{"formula": "CuNiMnS4", "sg": "Imma", "xc": "r²SCAN", "Drude plasma energy ħΩ_p [eV]": 1.79, "rms electron group velocity at EF [×10⁵ m/s]": 2.59, "λ × ρ0 [×10⁻¹⁶ Ω m²]": 43.7, "plasma frequency along the direction where it is lowest [eV]": 1.65, "highest plasma frequency ωp in any direction [eV]": 2.04, "resistivity scaling figure of merit ρλ for the best axis [×10⁻¹⁶ Ω m²]": 36.4}
{"formula": "Cu2Ga2S5", "sg": "P-3m1", "case": "on the lattice of Mn2Ga2S5", "xc": "r²SCAN+rVV10", "lowest zone-center optical phonon frequency (negative if imaginary) [cm-1]": -82.00}
{"formula": "AuIn2 on O-terminated diamond(001)", "xc": "r²SCAN with HSE06 band edges", "remark": "this method failed its lab check", "n-type SBH [eV]": 2.76, "p-type SBH [eV]": 2.54}
{"formula": "CaH4C4O6", "sg": "C2221", "xc": "r²SCAN", "calcium electric field gradient (Vzz) [×10²¹ V/m²]": -2.74, "η of the EFG at Ca": 0.14, "Ca quadrupolar coupling constant CQ (absolute value) [MHz]": 2.70, "max. NQR freq. (Ca) [MHz]": 0.578}
{"formula": "K2TbTmS4", "sg": "P2/m", "xc": "r²SCAN+rVV10", "remark": "4f levels left out", "convex hull distance ΔE_hull [meV atom⁻¹]": 2, "ρ [g/cc]": 4.41}
{"formula": "monoclinic ZnAs2", "observed": "band gap = 0.92 eV", "xc": "HSE", "calculated band gap Eg [eV]": 0.94}
{"formula": "chalcopyrite AgGaS2", "sg": "I-42d", "case": "antisite Ga on the Ag sublattice (Ga(Ag)), in the growth that favours it most", "xc": "r²SCAN with HSE06 band edges", "remark": "further charges may be stable", "formation energy (charge +2, Fermi level at VBM) [eV]": -1.20, "formation energy (charge +1, Fermi level at VBM) [eV]": 0.15, "formation energy (charge 0, Fermi level at VBM) [eV]": 1.57}
{"formula": "Ge2SeS", "sg": "R3m", "xc": "r²SCAN", "powder d_eff [pm/V]": 45.5, "largest second-harmonic generation d coefficient for all-parallel polarisations [pm/V]": 88.7, "nonlinear optical Miller delta δM [pm/V]": 0.114}
{"formula": "LiSc2In", "sg": "Cmcm", "xc": "PET-OMAD-S (machine-learned potential)", "remark": "without LO-TO splitting", "ω_max(Γ) [cm-1]": 356}
{"formula": "NiTe4O12", "sg": "P1", "xc": "HSE", "calculated band gap Eg [eV]": 1.27}
{"formula": "Mn4O5(OH)3", "sg": "P1", "xc": "r²SCAN+U", "highest magnetic moment on any atom [Bohr magnetons]": 3.40, "energy gain of the FM state over the most stable alternative spin configuration [meV per magnetic atom]": 14}
{"formula": "Sn5GeSiC", "sg": "Pm", "xc": "HSE", "calculated band gap Eg [eV]": 0.00}
{"formula": "SrBiO2Br(010) slab", "sg": "Cmcm", "case": "Br-terminated, with Sr beneath, from the bulk band edges", "xc": "HSE", "VBM depth below vacuum [eV]": 6.88}
{"formula": "YNi", "sg": "Cmcm", "xc": "r²SCAN", "interband part of Im ε(ω) at a photon energy of 0.5 eV": 36, "interband part of Im ε(ω) at a photon energy of 0.75 eV": 29, "interband part of Im ε(ω) at a photon energy of 1 eV": 37, "interband part of Im ε(ω) at a photon energy of 1.25 eV": 32, "interband part of Im ε(ω) at a photon energy of 1.5 eV": 28, "interband part of Im ε(ω) at a photon energy of 2 eV": 19}
{"formula": "BiSe2", "sg": "C2/m", "xc": "r²SCAN+rVV10", "44 component of the elastic stiffness tensor in Voigt notation [GPa]": 3.5, "55 component of the elastic stiffness tensor in Voigt notation [GPa]": 12.7, "66 component of the elastic stiffness tensor in Voigt notation [GPa]": 20.9, "15 component of the elastic stiffness tensor in Voigt notation [GPa]": 3.3, "25 component of the elastic stiffness tensor in Voigt notation [GPa]": -4.5, "35 component of the elastic stiffness tensor in Voigt notation [GPa]": 6.8}
{"formula": "Cu2Ga2SeS3", "sg": "C2", "case": "Mg dopant on a Cu site (Mg(Cu))", "xc": "r²SCAN with HSE06 band edges", "(1+/0) thermodynamic transition level above the valence band edge [eV]": 1.91, "(1+/0) thermodynamic transition level below the conduction band edge [eV]": 0.02}
{"formula": "C12H9ClN2S", "sg": "P-1", "xc": "r²SCAN+rVV10", "effective electron mass at 10° to the [111] direction [mₑ]": 1.9, "electron effective mass at 16° from the b axis [mₑ]": 5.2, "effective electron mass at 24° to the [10−1] direction [mₑ]": 27}
{"formula": "Nb4SiSe8", "sg": "R3m", "xc": "r²SCAN", "electron density-of-states effective mass [mₑ]": 1.8, "effective density of states in the conduction band at 300 K [per cm³]": 6e+19, "splitting between the lowest CB and the next like-spin CB [eV]": 0.31, "hole mass [mₑ]": 5.1, "mh* (DOS) [mₑ]": 8.2, "effective density of states in the valence band at 300 K [per cm³]": 5.8e+20}
{"formula": "Ba4Ag3Au", "sg": "Pm", "xc": "r²SCAN", "remark": "metallic, and in good metals electrons carry most of the heat", "Pugh ratio (K/G)": 2.13, "longitudinal sound velocity vL [km s⁻¹]": 2.60, "speed of sound (transverse waves) [km s⁻¹]": 1.40, "vm [km s⁻¹]": 1.56, "Debye temperature [K]": 141, "minimum lattice thermal conductivity [W/m-K]": 0.28}
{"formula": "ErPdSi", "sg": "Pmmn", "xc": "r²SCAN", "11 component of the elastic stiffness tensor in Voigt notation [GPa]": 230, "12 component of the elastic stiffness tensor in Voigt notation [GPa]": 63.6, "13 component of the elastic stiffness tensor in Voigt notation [GPa]": 112, "22 component of the elastic stiffness tensor in Voigt notation [GPa]": 188, "23 component of the elastic stiffness tensor in Voigt notation [GPa]": 79.9, "33 component of the elastic stiffness tensor in Voigt notation [GPa]": 210}
{"formula": "Sr2Cu2O5", "sg": "Pbam", "xc": "r²SCAN", "Pugh ratio (K/G)": 1.91, "longitudinal sound velocity vL [km s⁻¹]": 6.08, "speed of sound (transverse waves) [km s⁻¹]": 3.38, "vm [km s⁻¹]": 3.76, "Debye temperature [K]": 486, "minimum lattice thermal conductivity [W/m-K]": 1.3}
{"formula": "HfZr5", "sg": "P6/mmm", "xc": "r²SCAN", "root-mean-square Fermi velocity [×10⁶ m/s]": 0.42, "Allen–Dynes logarithmically averaged phonon energy [meV]": 15, "ħω̄_2 [meV]": 16, "λ⟨(ħω)²⟩ [meV²]": 120, "median phonon energy weighted by α²F(ω)/ω [meV]": 14, "maximum phonon energy [meV]": 27}
{"formula": "Pt3Ni", "sg": "P4/mmm", "case": "+0.8% uniaxial strain along [001]", "xc": "MS-B86bl", "volume [A^3/atom]": 14.0}
{"formula": "Ca5Au2", "sg": "C2/c", "observed": "volume = 31.50 Å³/atom (diffraction)", "xc": "r²SCAN+rVV10", "volume [A^3/atom]": 31.2}